Crystal	Symmetry	System	observed	Theory	Remark	Result
η-AuSn4	Ccce	dilute P solute	-	r2SCAN	it replaces Sn	heat of solution at saturation 0.69 eV; change of volume -2.8 Å³ per solute atom
Si2TeSe3	Cm	electrons	-	r2SCAN with spin–orbit coupling	-	Seebeck coefficient at 600 K (doping 1e+18 per cm³) -533 μV/K; Seebeck coefficient at 600 K (doping 1e+19 per cm³) -336 μV/K; Seebeck coefficient at 600 K (doping 1e+20 per cm³) -157 μV/K; Seebeck coefficient at 600 K (doping 1e+21 per cm³) -63 μV/K
Ta6MnIn	Pm-3	-	-	r2SCAN	-	sizes of spin moments (with spin-orbit coupling, Ta) 0.21 μB; sizes of spin moments (with spin-orbit coupling, Mn) 3.21 μB; net spin moment (with spin-orbit coupling) 0.72 μB per formula unit
HgSc2Se4	P-42m	on the lattice of HgGa2Se4	-	HSE06	without LO-TO splitting	highest zone-center phonon 324 cm⁻¹
ScZnAl2	P4/mmm	-	-	r2SCAN	-	phonon energy below which half of the resistivity at 77 K lies 18 meV
a-SnGaOx (Sn:Ga = 67:33)	-	-	-	r2SCAN with HSE06's shift	a learned potential made the glass	theoretical Tauc gap 2.41 eV; refractive index at 633 nm 2.020
Sr2MgPt3Al4	P-4m2	-	-	r2SCAN	-	mean Bader charge (Sr) 1.37 e; mean Bader charge (Mg) 1.45 e; mean Bader charge (Pt) -3.00 e; mean Bader charge (Al) 1.20 e
ScF3(110) on GaAs(110)	-	-	-	r2SCAN+rVV10 with HSE06 band edges	-	valence offset (film less substrate) -6.17 eV; conduction offset (film less substrate) 1.32 eV
diamond cubic silicon	Fd-3m	P_Si–Sb_Si pair	-	HSE06	-	binding energy (positive if they attract) (Fermi level at the valence band's top) -0.58 eV; binding energy (positive if they attract) (Fermi level at mid-gap) -0.58 eV; binding energy (positive if they attract) (Fermi level at the conduction band's bottom) 0.21 eV; binding energy (positive if they attract) (between neutral defects) 0.21 eV
Ba2Y2O5	C2/m	-	-	HSE06	-	theoretical least direct gap 4.52 eV; theoretical band gap with spin-orbit coupling 4.35 eV
LaPtAs	I41md	-	-	r2SCAN	-	interband ε2 (0.5 eV) 12; interband ε2 (0.75 eV) 9.1; interband ε2 (1 eV) 14; interband ε2 (1.25 eV) 20; interband ε2 (1.5 eV) 23; interband ε2 (2 eV) 13
YCuIn5	P4/mmm	-	-	r2SCAN	-	theoretical band gap 0.00 eV
Ir5Zn2SiB2	P4/mbm	-	-	r2SCAN	-	plasma frequency 3.74 eV; rms Fermi velocity 7.29 ×10⁵ m/s; resistivity times mean free path 27.2 ×10⁻¹⁶ Ω m²; lowest plasma frequency 3.08 eV; highest plasma frequency 4.80 eV; resistivity times mean free path along best axis 17.6 ×10⁻¹⁶ Ω m²
Ba2BiInS5	Cmc21	Bi_Ba, site 4a at 0 0.11 0	-	HSE06	-	transition level above valence band (+1/0) 1.92 eV; transition level below conduction band (+1/0) 0.35 eV
Ti2V4Ga3N3	C2/c	-	-	r2SCAN	-	bulk modulus 152 GPa
FeSi(100) on Si(100)	-	-	FeSi on Si: Schottky barrier for electrons = 0.62 eV ((100) face, n-type Si, polycrystalline silicide)	r2SCAN+rVV10 with HSE06 band edges	-	valence offset (film less substrate) -0.146 eV; conduction offset (film less substrate) 0.194 eV
SnGe6Si	I-4	+1% biaxial strain in the (001) plane	-	PBEsol	-	lowest optical phonon at the zone centre (negative if imaginary) 67.95 cm⁻¹
SrTi(AsO4)2	C2/m	-	-	HSE06	-	theoretical least direct gap 4.16 eV; theoretical band gap with spin-orbit coupling 4.16 eV
In5GaP5As	P3m1	-2% biaxial strain in the (11-20) plane	-	PET-OMat-S (machine-learned potential)	-	lowest optical phonon at the zone centre (negative if imaginary) 30.88 cm⁻¹
Al3AsSb2	P63mc	-	-	PET-MAD-S 1.6 (machine-learned potential)	-	formation energy -0.33 eV per atom
YBi2O4Te	P4/mmm	-	-	r2SCAN	-	electrons per atom (filled shells, O 2p) 5.0; band centre from the Fermi level (filled shells, O 2p) -3.35 eV; electrons per atom (filled shells, Te 5s) 1.9; band centre from the Fermi level (filled shells, Te 5s) -10.28 eV; electrons per atom (filled shells, Te 5p) 4.4; band centre from the Fermi level (filled shells, Te 5p) -1.48 eV
C13H14BrNO4	C2	-	-	r2SCAN+rVV10	-	electron mass (along a) 23 m_e
Rb2KVF6	P-1	-	-	HSE06	-	sizes of the largest moments within atomic spheres (V) 1.55 μB
Cd2HgZn2Te5	I-4m2	-	-	LDA	doubtful: it includes the strain energy of another functional's geometry	formation energy -0.30 eV per atom
SrIn2CrBr6	P-1	-	-	r2SCAN+U+rVV10	-	magnetisation 0.14 T
Sc2GaAl2N5	I-4m2	-	-	mBJ	-	theoretical smallest direct gap 3.289 eV
SiAs (silicon arsenide)	-	sheet	-	r2SCAN	-	ionization energy 5.73 eV
beta-hafnium nitride chloride	-	-	smallest direct gap = 4.0 eV (powder, optical spectroscopy)	HISS+SOC	-	theoretical smallest direct gap 4.128 eV
Ba2CrO3F	P4/nmm	-	-	HSE06	-	sizes of the largest moments within atomic spheres (Cr) 2.34 μB
Li2InAlTe4	I-4	-	-	r2SCAN+rVV10	-	density 4.44 g/cm³; energy above competing phases -1 meV/atom; cohesive energy 3.24 eV/atom
CdMoPoO6	P-421m	-	-	r2SCAN+rVV10	-	volume 13.9 Å³ per atom
La4FeIn	Immm	-	-	r2SCAN	-	magnetic moment 0.00 μB per atom